Within r2SCAN+rVV10, C2H2KN9 (P21/c) is found to have a formation energy of 0.00 eV atom⁻¹.

A neutral Pt vacancy (next to 10 Pt) in Pt8Ag (I4/mmm) (27-atom cell) was studied in r2SCAN+D3(BJ), where its DOS within ~0.4 eV of EF equals 1.128 states/eV per atom.

a (10-11)-oriented Y3Ag2Al7 surface (R-3m) (top layer Y, then Al) was studied in DFT-r2SCAN, where its work function Φ equals 3.40 eV.

Within DFT-r2SCAN, NaInSi2O6 (C2/c) is found to have a second-order elastic constant C11 of 176 GPa, a second-order elastic constant C12 of 83.8 GPa, a second-order elastic constant C13 of 57.1 GPa, a second-order elastic constant C22 of 158 GPa, a second-order elastic constant C23 of 68.2 GPa and a second-order elastic constant C33 of 263 GPa.

Within r2SCAN+rVV10, ZnAl2Se4 (Pm) is found to have an energy above the convex hull of 53 meV per atom, a cohesive energy (E_coh) of 3.78 eV atom⁻¹ and a calculated density of 4.32 g/cm^3. When ZnAl2Se4 (I-4) is measured, the density is 4.37 g/cm³ (direct experimental density, not x-ray).

ilmenite NiTiO3 was studied in LDA+U, where its largest on-site spin moment equals 1.697 Bohr magnetons. As measured, it has an ordered moment of 2.25 μB (for Ni).

ordered Ge0.5Si0.5S2 (I-4) (at 600 K) was studied in DFT-r2SCAN, where its grain-interior phonon thermal conductivity parallel to a at 100 nm grain size equals 2.9 W m⁻¹ K⁻¹, its phonon thermal conductivity in the b direction inside one 100 nm grain equals 2.9 W m⁻¹ K⁻¹ and its lattice thermal conductivity along the c axis within a single 100 nm grain equals 3.4 W m⁻¹ K⁻¹.

Within DFT-r2SCAN, Sr3NbO6 (P21/c) is found to have a zz component of the Nb electric-field-gradient tensor in its principal axis system of -4.23 ×10²¹ V/m², an EFG asymmetry (Nb) of 0.83, a Nb NQCC (absolute value) of 32.8 MHz and a maximum niobium nuclear quadrupole resonance (NQR) frequency of 5.14 MHz.

RbNaCd2P2 (P4mm) was studied in r2SCAN+D4, where its formation energy equals -0.39 eV atom⁻¹.

Within r2SCAN+rVV10, Rb2S5 (P212121) is found to have a second-order elastic constant C11 of 28.1 GPa, a second-order elastic constant C12 of 10.0 GPa, a second-order elastic constant C13 of 9.8 GPa, a second-order elastic constant C22 of 36.4 GPa, a second-order elastic constant C23 of 9.1 GPa and a second-order elastic constant C33 of 26.0 GPa.

Within r2SCAN+U, SrMnF6 (R-3m) is found to have a pressure derivative of the band gap of 1.7 meV/GPa, a calculated slope of Eg versus the natural logarithm of volume of -0.12 eV, a calculated volume deformation potential of the minimum direct band gap of -0.42 eV, a volume dependence of the magnetic moment, ∂ln m/∂ln V of 0.08 and a bulk modulus of 67.5 GPa.

Within MACE-MPA-0 (machine-learned potential), GaAl4AsSb4 (Cm) (remark: without LO-TO splitting) is found to have a highest-frequency Γ mode without LO–TO splitting of 305 cm⁻¹.